compound, symmetry, case, method, remark, result, expt.
Cs3As2Br6Cl3, P-3m1, -, r2SCAN+rVV10, -, energy separation between the two highest valence bands 0.74 eV, -
BaAg4Zn2, I4/mmm, -, DFT (r2SCAN), -, "resistivity × MFP, worst axis 20.6 ×10⁻¹⁶ Ω m²", -
SrBiSbO6, P-31c, at 600 K, DFT (r2SCAN), -, phonon thermal conductivity in the a direction inside one 100 nm grain 3.1 W/(m K); lattice thermal conductivity along the b axis within a single 100 nm grain 3.1 W/(m K); c-axis κ_ph within one 100 nm crystallite 1.4 W/(m K), -
palladium gallium arsenide Pd7GaAs2, I4/mmm, -, DFT (r2SCAN), -, As 4s orbital occupancy per atom 1.6; centre of gravity of the occupied As 4s states with respect to the Fermi energy -12.27 eV; As 4p orbital occupancy per atom 3.5; centre of gravity of the occupied As 4p states with respect to the Fermi energy -4.91 eV, -
intermetallic ZrAuGa, P6_3/mmc, -, DFT (PBEsol), -, ΔE_f -0.6 eV per atom, -
ε-InSe, -, -, HSE06+D3, -, computed direct band gap 1.208 eV, "band gap = 1.31 eV (4 K, near-band-edge photoluminescence peak)"
intermetallic YZrCu, P4/nmm, -, DFT (r2SCAN), -, "ω_p 1.95 eV; square root of the mean-square Fermi velocity 2.68 ×10⁵ m/s; ρλ 38.4 ×10⁻¹⁶ Ω m²; ω_p,min 1.64 eV; Drude plasma energy (maximum over directions) 2.09 eV; resistivity scaling figure of merit ρλ for the best axis 34.4 ×10⁻¹⁶ Ω m²", -
intermetallic Li2CdSn, F-43m, conduction electrons, HSE06 + spin-orbit coupling, -, highest power factor normalised by the relaxation time at 300 K 15 ×10¹⁰ W/(m K² s); highest power factor normalised by the relaxation time at 600 K 57 ×10¹⁰ W/(m K² s); highest power factor normalised by the relaxation time at 900 K 110 ×10¹⁰ W/(m K² s), -
Y3ScSb2, Immm, -, r2SCAN+rVV10, -, Sc-site μ_spin magnitude (incl. SOC) 0.66 μB; total spin magnetic moment with spin-orbit coupling 2.74 μB per formula unit, -
C12H7N2O7Pr, Cc, -, r2SCAN+rVV10, 4f levels left out, band gap pressure coefficient -76.8 meV/GPa; computed band gap volume deformation potential 2.33 eV; computed dE_g^dir/d ln V 2.29 eV; bulk modulus B 30.4 GPa, -
rubidium ytterbium magnesium antimonide Rb2YbMgSb2, P-4m2, 121Sb Mössbauer spectrum, r2SCAN+rVV10, -, "δ_IS (Sb, rel. to InSb) 1.15 mm/s; quadrupole coupling eQV_zz at the Sb site 7.70 mm/s; Sb-site V_zz -17.6 ×10²¹ V/m²; Sb-site field-gradient asymmetry parameter 0.67", -
amorphous Y63Sc21Zr9Hf7 oxide, -, -, r2SCAN+rVV10, a learned potential made the glass; this method failed its lab check; its conductivities tend to be low, "thermal conductivity (Allen-Feldman, 600 K) 1.07 W/(m K)", -
BSe, Fmm2, "two-dimensional structure, 2 ML", r2SCAN+D3(BJ), -, CBM depth below vacuum 3.0 eV, -
manganese indium gallium sulfide MnInGaS4, R3m, at 300 kelvin, r2SCAN+rVV10, "metallic, and in good metals electrons carry most of the heat; the lattice part leaves out scattering by electrons, so may be too high", κ_lat 4.7 W/(m K); monoisotopic lattice thermal conductivity 4.7 W/(m K); κ_lat (grain size 100 nm) 3.1 W/(m K); phonon thermal diffusivity D_ph 2.7 mm²/s; ρc_v 1.75 MJ/(m³ K); specific-heat-weighted anharmonic phonon linewidth in percent of frequency 2.3, -
Rb2HfSi2O7, P21/m, -, hybrid DFT (HSE06), -, computed E_g^dir 6.51 eV; computed band gap with SOC 6.51 eV; computed lowest direct bandgap including spin-orbit interaction 6.51 eV, -
AgZnPO4(100) slab, I-4, film thickness 10.2 Å, r2SCAN+rVV10, -, specific surface energy 0.8 J m-2, -
Nb3SiB, Cmcm, -, DFT (r2SCAN), -, orbital-resolved DOS at E_F for Nb 4d (eV⁻¹ per Nb atom) 0.43; orbital-resolved DOS at E_F for Si 3p (eV⁻¹ per Si atom) 0.053; orbital-resolved DOS at E_F for B 2p (eV⁻¹ per B atom) 0.12, -
intermetallic Ba2Ni3, P-3m1, -, r2SCAN+rVV10, -, Im ε_inter at ħω = 0.5 eV 56; Im ε_inter at ħω = 0.75 eV 41; Im ε_inter at ħω = 1 eV 27; Im ε_inter at ħω = 1.25 eV 16; Im ε_inter at ħω = 1.5 eV 12; Im ε_inter at ħω = 2 eV 9.6, -
intermetallic Y3CuZn, Cmcm, -, DFT (r2SCAN), -, largest local spin moment inside an integration sphere 0.20 μB, -
BiSbOSe2, P4/nmm, -, r2SCAN+rVV10, -, hull distance 56 meV per atom; atomisation energy per atom 3.41 eV per atom; volumetric mass density 7.33 g/cm^3; formation energy per atom including spin-orbit coupling -0.604 eV per atom, -
C8H10N4NiO6S2, P-1, -, r2SCAN+rVV10, without LO-TO splitting, highest phonon wavenumber at q = 0 (without LO–TO splitting) 3526 cm^-1, -
intermetallic La3CoIn, C2/m, -, DFT (r2SCAN), -, "ω_p 2.48 eV; square root of the mean-square Fermi velocity 3.13 ×10⁵ m/s; ρλ 26.4 ×10⁻¹⁶ Ω m²; ω_p,min 2.27 eV; Drude plasma energy (maximum over directions) 2.83 eV; resistivity scaling figure of merit ρλ for the best axis 20.9 ×10⁻¹⁶ Ω m²", -
NpO2(IO3), Pna21, -, DFT (r2SCAN), -, Np-site μ_spin magnitude (incl. SOC) 1.47 μB; total spin magnetic moment with spin-orbit coupling 1.88 μB per formula unit, -
intermetallic Hf3MoZn2, Cmmm, -, DFT (r2SCAN), -, total DOS at the Fermi energy calculated with SOC 0.74 per eV per atom, -